First-principles data

| compound | space group | system | theory | result | observed |
|---|---|---|---|---|---|
| potassium trifluorocobaltate(II) | P4/mmm | uniaxial strain ∥ [001]: +1.5% | DFT (r2SCAN) | unit-cell parameter a 4.007 Å; lattice parameter c 4.122 Å; calculated density 3.889 g/cm3; average nearest-neighbor distance 2.181 Å; minimum first-shell coordination distance d_min of K 2.834 Å; largest K–ligand distance in the first coordination shell 2.875 Å | unstrained KCoF3 (perovskite, Pm-3m): density = 3.82 g/cm³ |
| HfWSi | Pnma | Co substituting for Si, 1 in 8 | DFT (r2SCAN) | unit-cell parameter a 6.897 Å; unit-cell edge length b 3.500 Å; lattice parameter c 8.161 Å; average distance from the dopant site to its 9 nearest neighbors 2.651 Å; volume change per atom -0.142 % | - |
| Sc10Sb3Te3 | P-62m | I substituting for Te, 1 in 6 | DFT (r2SCAN) | unit-cell parameter a 8.498 Å; lattice parameter c 5.841 Å; average distance from the dopant site to its 11 nearest neighbors 3.137 Å; volume change per atom 0.291 % | - |
| SrInGeH | P3m1 | Bi_Ge defect, 1 in every 9 substituted | DFT (r2SCAN) | unit-cell parameter a 4.488 Å; lattice parameter c 5.163 Å; average distance from the dopant site to its 3 nearest neighbors 2.916 Å; volume change per atom 2.580 % | - |
| In2GaAl2As5 | Imm2 | - | DFT (r2SCAN) | unit-cell parameter a 4.126 Å; unit-cell edge length b 4.130 Å; lattice parameter c 29.29 Å; calculated density 4.844 g/cm3; average nearest-neighbor distance 2.502 Å | - |
| RbSc(SeO₃)₂ | P6₃mc | - | AM05 | unit-cell parameter a 5.629 Å; lattice parameter c 12.669 Å | a = 5.593, c = 12.233 Å (298 K, diffraction) |
| cubic CsSnCl3 | Pm-3m | - | BLYP | unit-cell parameter a 5.748 Å | a = 5.589 Å (powder XRD) |
| Ta2Se | P4/nmm | -3% biaxial strain in the (001) plane | r²SCAN+D3(BJ) | unit-cell parameter a 3.263 Å; lattice parameter c 10.21 Å; calculated density 13.47 g/cm3; average nearest-neighbor distance 2.685 Å; minimum first-shell coordination distance d_min of Se 2.630 Å; largest Se–ligand distance in the first coordination shell 2.924 Å | unstrained Ta2Se (P4/nmm): a = 3.375, c = 9.832 Å |
| WAl4 | Cm | Na substituting for W (11-fold site), 1 in 6 | DFT (r2SCAN) | unit-cell parameter a 5.293 Å; unit-cell edge length b 17.82 Å; lattice parameter c 5.225 Å; average distance from the dopant site to its 11 nearest neighbors 2.891 Å; volume change per atom 2.451 % | - |
| SrPb₂Bi | P4/mmm | -1.6% equibiaxial strain in (110) | DFT-PBEsol | unit-cell parameter a 4.891 Å; lattice parameter c 5.025 Å; calculated density 9.826 g/cm3; average nearest-neighbor distance 3.405 Å; minimum first-shell coordination distance d_min of Sr 3.405 Å; largest Sr–ligand distance in the first coordination shell 3.511 Å | - |
| MgZn2O3 | P3m1 | -1.2% uniaxial strain along [11-20] | DFT (r2SCAN) | unit-cell parameter a 3.253 Å; lattice parameter c 15.55 Å; calculated density 4.774 g/cm3; average nearest-neighbor distance 1.967 Å; minimum first-shell coordination distance d_min of Mg 1.955 Å; largest Mg–ligand distance in the first coordination shell 1.979 Å | - |
| BaCu2P2 | I4/mmm | - | DFT (r2SCAN) | unit-cell parameter a 4.001 Å; lattice parameter c 12.02 Å; calculated density 5.633 g/cm3; average nearest-neighbor distance 2.543 Å | - |
| ZrRhSb | F-43m | Nb substituting for Zr, 1 in 8 | DFT (r2SCAN) | unit-cell parameter a 6.284 Å; average distance from the dopant site to its 4 nearest neighbors 2.651 Å; volume change per atom -0.670 % | - |
| SnGeBi₂Se₅ | Cm | Ag_Sn defect, 1 in every 4 substituted | DFT (r2SCAN) | unit-cell parameter a 13.20 Å; unit-cell edge length b 5.834 Å; lattice parameter c 9.409 Å; average distance from the dopant site to its 6 nearest neighbors 2.878 Å; volume change per atom -2.227 % | - |
| Mg2In4AlZnSn4 | I222 | -1.5% biaxial strain in the (010) plane | DFT (r2SCAN) | unit-cell parameter a 6.387 Å; unit-cell edge length b 6.549 Å; lattice parameter c 13.94 Å; calculated density 6.125 g/cm3; average nearest-neighbor distance 2.902 Å; minimum first-shell coordination distance d_min of In 2.945 Å | - |
| Na₂CaZn₂O₄ | C2/m | Au_Zn defect, 1 in every 6 substituted | DFT (r2SCAN) | unit-cell parameter a 11.14 Å; unit-cell edge length b 3.366 Å; lattice parameter c 8.101 Å; average distance from the dopant site to its 4 nearest neighbors 2.289 Å; volume change per atom 0.789 % | - |
| Sc₃Zr₂N₄ | R-3m | - | DFT (r2SCAN) | unit-cell parameter a 3.219 Å; lattice parameter c 39.64 Å; calculated density 5.229 g/cm3; average nearest-neighbor distance 2.243 Å; minimum atomic pair distance r_min 2.207 Å | - |
| AuCu3-type YPd₃ | - | - | DFT (r2SCAN) | unit-cell parameter a 4.095 Å | a = 4.074 Å (AuCu3 I type (L1_2)) |
| In3Ga2PAs4 | Imm2 | - | DFT (r2SCAN) | unit-cell parameter a 4.150 Å; unit-cell edge length b 4.159 Å; lattice parameter c 29.62 Å; calculated density 5.292 g/cm3; average nearest-neighbor distance 2.533 Å | - |
| α-ditantalum carbide | - | - | optB86b-vdW | unit-cell parameter a 3.108 Å; lattice parameter c 4.939 Å | a = 3.103, c = 4.938 Å (experimental value quoted from Bowman) |
| Sc₂HfInC | P4/mmm | - | DFT (r2SCAN) | unit-cell parameter a 4.530 Å; lattice parameter c 4.505 Å | - |
| palladium diphosphide | C2/c | uniaxial strain ∥ [001]: -1.6% | hybrid DFT (HSE06) | unit-cell parameter a 6.909 Å; unit-cell edge length b 5.853 Å; lattice parameter c 5.765 Å; calculated density 5.625 g/cm3; average nearest-neighbor distance 2.239 Å; minimum first-shell coordination distance d_min of P 2.200 Å | unstrained PdP2 (monoclinic, C2/c): density = 5.631 g/cm³ (single crystal, X-ray density, single-crystal X-ray diffraction) |
| Ba₂HfGeO₆ | P4/mmm | - | DFT-PBEsol | unit-cell parameter a 4.081 Å; lattice parameter c 7.906 Å; calculated density 7.842 g/cm3; average nearest-neighbor distance 2.132 Å; minimum first-shell coordination distance d_min of O 1.855 Å; largest O–ligand distance in the first coordination shell 2.040 Å | - |
| Ti₂VMoN₂ | Imm2 | uniaxial strain ∥ [001]: -2% | DFT (r2SCAN) | unit-cell parameter a 4.047 Å; unit-cell edge length b 4.267 Å; lattice parameter c 8.177 Å; calculated density 6.366 g/cm3; average nearest-neighbor distance 1.989 Å; minimum first-shell coordination distance d_min of Ti 2.000 Å | - |
| Li2Ti6O13 | C2/m | N substituting for O (site 2 of 7), 3.85% N | DFT (r2SCAN) | unit-cell parameter a 15.36 Å; unit-cell edge length b 3.777 Å; lattice parameter c 9.184 Å; average distance from the dopant site to its 4 nearest neighbors 2.120 Å; volume change per atom 0.662 % | - |
| alpha-silver orthovanadate | - | - | revPBE+D3 | unit-cell parameter a 9.812 Å; unit-cell edge length b 5.053 Å; lattice parameter c 10.211 Å; beta 114.99 degrees | a = 10.188, b = 4.975, c = 10.201 Å (single crystal, 153 K, single-crystal X-ray diffraction, on the paper's own axes) |
| platinous sulfide | P4₂/mmc | - | r²SCAN+D4 | unit-cell parameter a 3.479 Å; lattice parameter c 6.108 Å | a = 3.48, c = 6.11 Å (tetragonal, X-ray diffraction) |
| BaSrMnZn₂As₂O₂ | I4mm | +1% equibiaxial strain in (001) | DFT (r2SCAN) | unit-cell parameter a 4.222 Å; lattice parameter c 18.96 Å; calculated density 5.823 g/cm3; average nearest-neighbor distance 2.447 Å; minimum first-shell coordination distance d_min of Sr 2.629 Å; largest Sr–ligand distance in the first coordination shell 2.629 Å | - |
| titanium tin carbide MAX phase | P6₃/mmc | - | revPBE | unit-cell parameter a 3.190 Å; lattice parameter c 13.888 Å | a = 3.16, c = 13.67 Å (MAX phase) |
| InSnTe | R-3m | - | r²SCAN+D3(BJ) | unit-cell parameter a 4.455 Å; lattice parameter c 37.70 Å; calculated density 5.552 g/cm3; average nearest-neighbor distance 2.814 Å | - |
| rock-salt europium monosulfide | - | - | rev-vdW-DF2 | unit-cell parameter a 5.794 Å | a = 5.96 Å (NaCl type) |
| Nb3Se2 | I4/mmm | +1% biaxial strain in the (001) plane | r²SCAN+D3(BJ) | unit-cell parameter a 3.427 Å; lattice parameter c 16.58 Å; calculated density 7.447 g/cm3; average nearest-neighbor distance 2.706 Å; minimum first-shell coordination distance d_min of Se 2.695 Å; largest Se–ligand distance in the first coordination shell 2.752 Å | - |